Simulation summary

Crystal  Symmetry  Case  Functional  Remark  Result  experiment
In3GaN2As2  Amm2, No. 38  -  vdW-DF-cx  -  N(E) within ~0.2 eV of EF 0.163 states/eV per atom  -
C13H9FN4O4  P-1, No. 2  -  r2SCAN+rVV10  -  NN H–N separation 1.02 Å; NN C–H separation 1.08 Å; NN O–N separation 1.23 Å; NN C–N separation 1.29 Å; NN C–F separation 1.35 Å; shortest C–C bond length 1.36 Å  -
TlCu3Co4O12  Im-3, No. 204  -  HSE06  -  calculated VBM–CBM gap 1.95 eV  -
MgCdSn2P4  I-4, No. 82  -  r2SCAN+rVV10 shifted to the HSE06 gap  -  real part of the refractive index at 589 nm with the electric field perpendicular to c 3.49; refractive index along the c axis at 589 nm 3.50  -
Hf3CoBi  P2_1/m, No. 11  -  r2SCAN  -  E_form -0.23 eV per atom  -
cubic calcium fluoride  -  -  revPBE  -  bulk elastic modulus 68 GPa  bulk modulus = 86.3 GPa (fluorite, 298 K, adiabatic, from single-crystal constants)
CaGe(PO4)2  C2/c, No. 15  -  HSE06  -  clamped-ion dielectric permittivity ε(∞) 2.77; refr. index 1.67; birefringence Δn 0.021; sub-bandgap reflectance 0.062; electronic polarizability volume 12.3 Å³ per formula unit  -
Cs3Bi2(PO4)3  C2/c, No. 15  -  r2SCAN  -  rigidity modulus 22 GPa; Young modulus 54 GPa  -
IrRhSi2  P2_1/m, No. 11  1:1 superlattice  PET-OMat-S (machine-learned potential)  -  Hill shear modulus 94.30 GPa; modulus of elasticity (Hill average) 244.4 GPa; maximum phonon frequency at Γ (simulation cell) 420.9 1/cm; Poisson's ratio from the Hill-averaged bulk and shear moduli 0.296; longitudinal wave speed cL in a polycrystal 5.633 km s⁻¹; aggregate shear-wave velocity VS 3.033 km s⁻¹  -
NaCuPaSe3  Cmcm, No. 63  -  r2SCAN shifted to the HSE06 gap  -  calculated offset of the absorption onset above the band gap 0.22 eV; photon energy hν at the 10 per micron onset of direct absorption 3.63 eV; direct absorption coefficient at 589 nm 0.00 per μm; theoretical maximum power conversion efficiency of a 0.5 μm thick solar cell from direct absorption 14.8 %  -
Sc5Ge2Bi  I4/mcm  -  r2SCAN  metallic, and in good metals electrons carry most of the heat  B/G ratio 1.65; longitudinal acoustic velocity 5.00 km s⁻¹; transverse wave speed cT 2.89 km s⁻¹; Debye velocity 3.21 km s⁻¹; θ_Debye 343 K; minimum lattice thermal conductivity κ_min 0.77 W/mK  -
YSc2In2N5  R-3m, No. 166  ε_biax = -0.75% in the (0001) plane  PET-OMAD-S+D3(BJ) (machine-learned potential)  -  average κL at 300 K 11.63 W/mK; lattice thermal conductivity perpendicular to the c axis at 300 K 13.12 W/mK; c-axis κ_lat at 300 K 8.662 W/mK; isotropic average of the lattice thermal conductivity tensor at 300 K in the absence of isotopic disorder 11.64 W/mK  -
TeO2 (tellurium dioxide)  P4_12_12, No. 92  -  HSE06  -  calculated Eg (direct) 3.53 eV  TeO2 (alpha-TeO2 (paratellurite), P41212): smallest direct gap = 3.79 eV (powder, diffuse reflectance spectroscopy)
Pm5SmN6  C2/m, No. 12  -  r2SCAN  -  energy separation ΔE to the next valence band 0.00 eV  -
C5H10Cl2CuN4  P-1  -  r2SCAN+rVV10  -  NN C–H separation 1.07 Å; shortest N–N bond length 1.31 Å; NN C–N separation 1.32 Å; NN Cu–N separation 1.99 Å; NN Cu–Cl separation 2.27 Å  -
TlPF6 (thallium hexafluorophosphate)  R-3m, No. 166  -  r2SCAN+rVV10  -  E_form -2.74 eV per atom  -
Sr3In4Bi4  Immm  -  r2SCAN+rVV10  -  L* value 78; color coordinate a* 1; color parameter b* -3; C* (CIELAB color) 3  -
Ca2CuRh3O8  Cm, No. 8  -  PBEsol+U  -  ε(0) 17.4  -
CaZrV2O8  I-4m2, No. 119  Li at the Ca position  r2SCAN with HSE06 band edges  -  0–0 transition energy for electron capture starting from charge state 0 3.18 eV; Franck–Condon relaxation energy on electron trapping by the 0 charge state 0.80 eV; mean energy of the phonons coupled to electron capture by a center of charge 0 75 meV; S (Huang–Rhys, lower bound) for e⁻ capture at q = 0 10.6; classical energy barrier to non-radiative electron capture by the defect in charge state 0 1.77 eV; free-to-bound emission peak (radiative electron capture, initial q = 0) 2.38 eV  -
Au2Zn  I4/mmm, No. 139  -  r2SCAN  metallic, and in good metals electrons carry most of the heat  B/G ratio 8.42; longitudinal acoustic velocity 3.22 km s⁻¹; transverse wave speed cT 1.03 km s⁻¹; Debye velocity 1.18 km s⁻¹; θ_Debye 138 K; minimum lattice thermal conductivity κ_min 0.46 W/mK  -
Ba3Sb2 (tribarium diantimonide)  R-3c, No. 167  -  r2SCAN+rVV10 shifted to the HSE06 gap  -  real part of the refractive index at 589 nm with the electric field perpendicular to c 3.60; refractive index along the c axis at 589 nm 4.57  -
CuAlTeSe  Cc, No. 9  Mg at the Cu position  r2SCAN with HSE06 band edges  further charges may be stable  charge-state transition level (1+/1-) referenced to the VBM 2.01 eV; charge-state transition level (1+/1-) under the CBM 0.15 eV  -
Ca2VO3  P-3m1, No. 164  -  r2SCAN+U  -  energy separation to the next valence band of the same spin 0.00 eV  -
D022 titanium trialuminide  -  dilute solid solution of nickel  r2SCAN  it replaces Ti  solution energy at the solubility limit 1.23 eV; volume change -6.2 Å³ per solute atom  -
zircon (ZrSiO4)  -  -  r2SCAN  -  unit cell dimension a 6.624 Å; c lattice constant 5.988 Å  a = 6.604, c = 5.979 Å (zircon, synthetic)
BaMg3(CO3)4  R32, No. 155  calculated at 300 K  r2SCAN  -  κL along a 2.7 W/mK; b-axis lattice thermal conductivity 2.7 W/mK; κL along c 2.4 W/mK  -
Na3TaS4 (sodium tetrathiotantalate)  Fdd2, No. 43  -  r2SCAN  -  cohesive energy with SOC 4.16 eV per atom  -
Ba5Ag2(001) surface  C2/c, No. 15  terminated by BaAg over Ba  r2SCAN  -  surface energy 0.39 J m⁻²  -
RhO(OH) (rhodium oxyhydroxide)  Pmn2_1, No. 31  calculated at 300 K  r2SCAN  -  phononic part of the thermal conductivity 110 W/mK; phonon thermal conductivity of the isotopically pure crystal 110 W/mK; lattice contribution to the thermal conductivity with 100 nm grains 43 W/mK; lattice thermal diffusivity (D_lat) 40 mm²/s; isochoric heat capacity Cv 2.71 MJ/(m³ K); anharmonic phonon linewidth as a percentage of phonon frequency (weighted by heat capacity) 0.26  -
TiAg3  P4/nmm, No. 129  -  EAM (force field)  -  Hill shear modulus 29.64 GPa; modulus of elasticity (Hill average) 80.87 GPa; elastic modulus C11 150.9 GPa; elastic modulus C12 56.04 GPa; elastic modulus C13 89.58 GPa; elastic modulus C33 120.7 GPa  -
P42/mnm GeO2(110) on P42/ncm AuBr(001), fit 2  -  -  r2SCAN+rVV10 with HSE06 band edges  -  band offset VBM(GeO2) − VBM(AuBr) -3.28 eV; band offset CBM(GeO2) − CBM(AuBr) -2.03 eV  -
Zr4ZnGa3  Pmm2  -  r2SCAN  -  abs. cross section per particle volume (small sphere in water, 400–700 nm) 17 μm²/μm³; abs. cross section per particle volume (small sphere in water, 700–1350 nm) 7.6 μm²/μm³  -